DFT results

* Mg2 O1 S1 (Pmmn, No. 59), at 600 K: r2SCAN lattice contribution to the thermal conductivity parallel to a 3.8 W m⁻¹ K⁻¹, b-direction phonon thermal conductivity kph 6.2 W m⁻¹ K⁻¹, c-axis lattice thermal conductivity 3.1 W m⁻¹ K⁻¹
* Na3Cd3ReO8 (R-3m): HSE06 calculated band gap Eg 2.84 eV
* Dy1 Hg2 (P6/mmm, No. 191): r2SCAN Dy 5d partial density of states at the Fermi level per eV per Dy atom 1.04, Hg 5d partial density of states at the Fermi level per eV per Hg atom 0.025
* amorphous Zn66Si22Ga12 oxide: r2SCAN+rVV10 (remark: a learned potential made the glass) electronic dielectric constant 3.35, static permittivity εs 9.70
* Be1 C1 N2 (Cm, No. 8): r2SCAN and r2SCAN+rVV10 static dielectric constant ε0 6.3
* Sb2 Ti1 V5 (P-4m2, No. 115): r2SCAN calculated electronic band gap Eg with SOC included 0.00 eV
* AgPtB (P-6m2), 2 + 2 superlattice: PBEsol bulk modulus B 189 GPa
* Cd1 P2 (Pna2_1, No. 33), at 300 K: r2SCAN median mean free path Λ of thermal energy carriers 340 nm, median phonon group velocity (heat-carrying modes) 2.4 km/s, median τ of heat-carrying phonons 130 ps
* CuAu3ZnGa (P21/m): r2SCAN average net Bader charge per Cu atom 0.14 e, average net Bader charge per Au atom -0.46 e, average net Bader charge per Zn atom 0.59 e, average net Bader charge per Ga atom 0.64 e
* BeAl6O10 (P21/c): rVV10 calculated band gap Eg 5.07 eV
* Al1 Cu2 In1 S3 Se1 (P1, No. 1), holes in the valence band: HSE06 + SOC Seebeck coefficient (1e+18 cm⁻³ doping, 900 K) 769 μV K⁻¹, Seebeck coefficient (1e+19 cm⁻³ doping, 900 K) 571 μV K⁻¹, Seebeck coefficient (1e+20 cm⁻³ doping, 900 K) 374 μV K⁻¹, Seebeck coefficient (1e+21 cm⁻³ doping, 900 K) 191 μV K⁻¹
* 2H-WS2 (P63/mmc), Re on W's site next to interstitial H: HSE06 metastable charge-state transition level (2+/+) under the CBM 1.24 eV, metastable charge-state transition level (+/0) under the CBM 1.30 eV
* Be1 N4 Si2 Zn1 (I-4, No. 82): r2SCANh calculated band gap Eg 4.78 eV
* Cs2 F12 Np1 Zn3 (R-3m, No. 166): r2SCAN magnitude of ms(Np) with SOC 2.45 μB, total spin mag. moment incl. SO coupling 2.87 μB per formula unit
* Ba4Sr3IClF12 (P-6): r2SCAN shear modulus 20 GPa, Young's modulus 54 GPa
* Ru1 Y3 Zn1 (Fmmm, No. 69): r2SCAN electric field gradient (EFG) Vzz at ruthenium nuclei -12.1 ×10²¹ V/m², η of the EFG at Ru 0.35, absolute value of the nuclear quadrupole coupling constant of ruthenium 134 MHz, max. NQR freq. (Ru) 39.3 MHz, electric field gradient (EFG) Vzz at zinc nuclei -0.29 ×10²¹ V/m², η of the EFG at Zn 0.89
* Fe2VTe3 (P21/m): r2SCAN+rVV10 DOS(EF) (with SOC) 0.17 per eV per atom
* Bi2 Ge1 Te4 (R-3m, No. 166): r2SCAN+rVV10 average volume per atom 32.6 Å^3/atom; vs expt.: volume = 29.61 Å³/atom (diffraction)
* Cd4 Se1 Te3 (Pmm2, No. 25): HSE06 + SOC Seebeck tensor component Saa at 600 K without doping -518 μV K⁻¹, Seebeck tensor component Saa at 900 K without doping -353 μV K⁻¹, thermoelectric power of the undoped crystal parallel to the b axis at 600 K -823 μV K⁻¹, thermoelectric power of the undoped crystal parallel to the b axis at 900 K -544 μV K⁻¹, intrinsic Scc(600 K) -725 μV K⁻¹, intrinsic Scc(900 K) -472 μV K⁻¹
* P1 S3 Se1 (P2_1/c, No. 14): r2SCAN+rVV10 electron effective mass in a direction tilted 3 degrees from the c axis 0.36 m_e, electron effective mass along b 1.2 m_e, effective electron mass at 3° to the a* axis 1.8 m_e
* wolframite InTaO4, (0 1 0) slab, outermost layer 2 O, subsurface In: r2SCAN out-of-plane displacement of outer oxygen atoms (positive away from the slab centre) 0.01 Å
* HfRhPdZn (I-4m2): r2SCAN bulk modulus B 183 GPa
* Bi1 O6 V1 Zn2 (P-1, No. 2), (0 0 1) slab, outermost layer O (out of VO2), subsurface VO (out of VO2) and O: r2SCAN tensile surface stress τ averaged over in-plane directions 1.1 N/m
* KRhF6 (R-3): r2SCAN (remark: without LO-TO splitting) ω_max(Γ) 648 cm^-1